Formula & Symmetry & Case & Theory & Debye temperature Θ_D from the average sound velocity [K] & experiment \\
\hline
MgZnSe₂ & P3m1, #156 & - & DFT-PBEsol & 244.5 & - \\
hcp Sc & - & - & DFT-PBEsol & 380.4 & Debye temperature 346.1 K (calorimetric, low-temperature heat capacity) \\
GaAlP₂ & P3m1, #156 & - & DFT-PBE & 467.4 & - \\
Mg₃ZnO₄ & Cmmm, #65 & - & DFT-PBEsol & 760.4 & - \\
hexagonal diamond Si & - & - & DFT-PBEsol & 619.0 & Si (diamond, Fd-3m): Debye temperature 658 K (below 4 K) \\
AlB₂P₃ & I4̄m2, #119 & - & DFT-PBE & 799.9 & - \\
delta′-NbN & P63/mmc & - & DFT-PBEsol & 756.5 & NbN (phase not stated): Debye temperature 309 K \\
HfZrTi2Si4 & Pm & 1 + 1 superlattice & PET-OMat-S (machine-learned potential) & 503.4 & - \\
GaN & - & (0001) biaxial strain, ε = -3% & DFT-PBEsol & 616.2 & unstrained GaN (wurtzite, P63mc): Debye temperature 600 K \\
ZrWN & P3m1, #156 & - & DFT-PBEsol & 452.9 & - \\
MoH2 & I4/mmm & on the lattice of TiH2 & DFT-PBEsol & 594.4 & - \\
Sr2PdO3 & Immm & - & DFT-PBEsol & 430.5 & - \\